Simulation summary

[r2SCAN+rVV10] I4/mmm TiGa3(001) on I4/mcm CuAl2(101), fit 3: interfacial work of separation = 2.57 J m⁻², shortest interfacial contact distance = 2.41 Å, CPD = -0.400 eV
[DFT (r2SCAN)] Rb₂InAsBr₆ (R3̄, no. 148): electron effective mass m* = 0.08 m0
[r2SCAN+rVV10] La₂RhTe (R3̄m, no. 166): elastic tensor component C11 = 101 GPa, elastic tensor component C12 = 43.8 GPa, elastic tensor component C13 = 49.1 GPa, elastic tensor component C33 = 105 GPa, elastic tensor component C44 = 29.1 GPa, elastic tensor component C14 = 8.8 GPa
[r2SCAN with HSE06 band edges] Sr₂In₂O₅ (C2/m, no. 12), interstitial Sr (remark: further charges may be stable): no. of unpaired e⁻ (charge +2) = 0.00, no. of unpaired e⁻ (charge +1) = 1
[DFT (r2SCAN)] YScPt₄In₂ (P6̄m2, no. 187): principal EFG component V_zz at the Y site = -4.22 ×10²¹ V/m², asymmetry parameter of the electric field gradient at Y = 0.00, principal EFG component V_zz at the Sc site = -2.23 ×10²¹ V/m², asymmetry parameter of the electric field gradient at Sc = 0.00, Sc quadrupolar coupling constant C_Q (absolute value) = 11.9 MHz, position of the highest-frequency peak in the scandium NQR spectrum = 2.54 MHz
[DFT (r2SCAN)] V₂C (divanadium carbide) (P3̄m1, no. 164), (101̄0) surface plane, outermost layer V, subsurface C: surface energy = 3.54 J m⁻²
[DFT (r2SCAN)] KNpB₁₂ (Fm3̄m, no. 225): electronic DOS at the Fermi energy = 0.032 per eV per atom
[DFT (r2SCAN)] FeSc₂₄Se₂₃S₂₄ (P1, no. 1): formation energy = -1.69 eV atom⁻¹
[rVV10] CF₂OS (P2₁/c, no. 14), -2.25% (010) biaxial strain, out-of-plane dimension fixed: calculated minimum direct band gap = 2.903 eV
[DFT (r2SCAN)] La₂Te₄O₁₁ (101) (C2/c, no. 15), outermost layer Te, subsurface O: surface energy = 0.34 J m⁻²
[DFT (r2SCAN)] chalcopyrite magnesium silicon phosphide: atomic volume = 20.9 Å3/atom; vs observed: volume = 20.65 Å³/atom (diffraction)
[r2SCAN+rVV10] Y₆CoCu₅ (C2/m, no. 12), Li replacing Cu (site 2 of 3), 1 in every 10 substituted: N(E) within ~0.4 eV of E_F = 0.662 states/eV per atom
[r2SCAN+rVV10] Ag₂Te₂Se (P1̄, no. 2): number of electrons in occupied 4p states per Se atom = 4.3, occupied Se 4p band center relative to the Fermi level = -3.60 eV
[DFT (PBEsol)] Sc₄La₃BiO₁₂ (P1, no. 1), +2% (001) biaxial strain: lowest optical-branch frequency at the BZ center (negative for an imaginary mode) = 52.79 cm⁻¹, mean clamped-ion dielectric constant = 5.293, direction-averaged n(0) = 2.301
[rVV10] HfZrTiS6 (P3m1), +1.5% uniaxial strain along [11-20] (remark: doubtful: the cells may differ in a second way, such as a distortion that only some of them made, so their differences needn't come from the stated change): calculated band gap E_g = 0.40 eV
[r2SCAN+U] SrLaFeSnO₆ (P2₁, no. 4): lowest zone-center optical phonon frequency = 90 cm⁻¹